First-principles data

With r2SCAN, we obtain for L12 TbTl3 a formation energy of -0.32 eV per atom. As measured, TbTl3 (Pm-3m) has a formation enthalpy of -34.08 kcal/mol (AuCu3 type, 298 K, DTA).

With HSE06@PBE, we obtain for InBAlN3 (space group #4) a calculated smallest direct gap of 3.776 eV.

With r2SCAN, we obtain for Y2Ru2Te (space group #194) a calculated band gap of 0.00 eV.

Calculations on Li5Hg3 (space group #123) with r2SCAN yield a width of the hyperbolic range of photon energy of 0.00 eV, a chroma C* of 2, a lightness L* of 94, a redness a* of 0.00, a yellowness b* of 2 and a least plasma energy over polarisations of 6.42 eV.

With PBEsol with the coupling to phonons, we obtain for Ti3Ta2Mo2Zn (space group #123) a Sommerfeld coefficient γ of 50.07 mJ/(mol K²).

Calculations on tetraphosphorus tetrasulfide (P4S4) (space group #36) with r2SCAN+D4 yield a calculated band gap of 2.28 eV.

With PBEsol, we obtain for fcc iridium (space group #225) ([001], [110] shear strain component = +3.6%) a phonon-limited resistivity at 300 K of 4.5 μΩ cm. Experiment gives unstrained Ir (cubic, Fm-3m) a resistivity of 4.7 μΩ cm (273 K).

With revPBE+D3(BJ), we obtain for the (11-20) surface plane of ilmenite magnesium metastannate (5.3 Å slab) a surface ionization energy of 6.54 eV.

Calculations on CaMg3O4 (space group Pm-3m) with HSE03 yield a calculated band gap of 5.01 eV.

Calculations on a sheet of WSeTe (bilayer, parallel stacking, Se over Te) with rev-vdW-DF2 yield a calculated smallest direct gap of 0.844 eV.

Calculations on MnFeIr4 (space group #47) with r2SCAN yield a magnetic moment of 0.00 μB per atom.

Calculations on W2IrPt (space group Pmm2) with r2SCAN yield a volume of 15.0 Å³ per atom.

Calculations on NH4FeCl4 (space group I41/a) with r2SCAN+rVV10 yield a density of 2.05 g/cm³, an energy above competing phases of -19 meV/atom and a cohesive energy of 3.33 eV/atom.

Calculations on Rb2SiI6 (space group #128) with r2SCAN+rVV10 yield a formation energy of -0.91 eV per atom.

Calculations on Na2Sn3O7 (space group #12) with r2SCAN yield an electronic permittivity by r2SCAN of 3.18.

Calculations on GaAlN2 (space group #156) with r2SCAN+D4 (remark: without LO-TO splitting) yield a highest zone-center phonon of 728 cm⁻¹.

With PBEsol, we obtain for orthorhombic nickel germanide (-1.5% uniaxial strain parallel to [100]) a density of states within about 0.2 eV of the Fermi level of 0.301 states/eV per atom, an energy relative to the unstrained cell of 1.608 meV/atom and a uniaxial stress, positive in tension of -2.292 GPa.

Calculations on α-lithium metaaluminate (space group #166) with evGW0 from r2SCAN yield a least direct gap by evGW0 of 10.55 eV.

With HSE06, we obtain for the P(S) defect (site 2 of 3) in a sheet of Mo2S3Se (8.33% P doping) (remark: doubtful) an electron affinity of 5.33 eV.

With PBEsol, we obtain for wurtzite AlN (space group P63mc) (at 5 GPa) (remark: without LO-TO splitting) a highest zone-center phonon of 734 cm⁻¹. In the lab, AlN (F-43m) shows a highest zone-centre phonon of 646 cm⁻¹ (film, infrared spectroscopic ellipsometry).

With LDA, we obtain for face-centered cubic palladium (-1.2% uniaxial strain parallel to [001]) a volume of 14.0 Å³ per atom. As measured, unstrained Pd (Fm-3m) has a volume of 14.71 Å³/atom (diffraction).

With PBEsol, we obtain for LuPd2Ge2 (space group #139) a magnetic moment of 0.00 μB per atom.

Calculations on Bi2Si3O9 (space group #176) with r2SCAN yield a density of 5.56 g/cm³, an energy above competing phases of 3 meV/atom and a cohesive energy of 5.60 eV/atom.

With r2SCAN+rVV10, we obtain for CsTaN2 (space group #122) a density of 6.78 g/cm³, an energy above competing phases of -256 meV/atom and a cohesive energy of 5.85 eV/atom.

With r2SCAN, we obtain for MgIr3Al2 (space group #65) a density of 13.21 g/cm³, an energy above competing phases of -4 meV/atom, a cohesive energy of 5.94 eV/atom and a states at Fermi level of 0.17 per eV per atom.

Calculations on K2ScReO6 (space group P4mm) with r2SCAN yield a density of 5.12 g/cm³, an energy above competing phases of 71 meV/atom and a cohesive energy of 5.44 eV/atom.

With r2SCAN+rVV10, we obtain for Pt3Au4Sn7 (space group R-3m) a volume of 21.5 Å³ per atom.

With r2SCAN, we obtain for CaLa2SbPo2 (space group #164) a phonon-limited resistivity at 300 K of 39.2 μΩ cm.

With HSE06, we obtain for NaLiIn2Po4 (space group #82) a calculated least direct gap of 1.22 eV.

With PBE, we obtain for TiMo (space group #65) a magnetic moment of 0.00 μB per atom.

With r2SCAN, we obtain for CeThC2 (space group #166) a magnetic moment of 0.00 μB per atom.

Calculations on Ag (space group Fm-3m) (+4.5% shear strain between [110] and [001]) with PBEsol yield an electron-phonon coupling constant λ of 0.123 and an electrons' mean free path at 300 K of 52.45 nm. As measured, unstrained Ag (Fm-3m) has an electron–phonon coupling constant of 0.1 (empirical, from tunnelling, Tc and specific heat).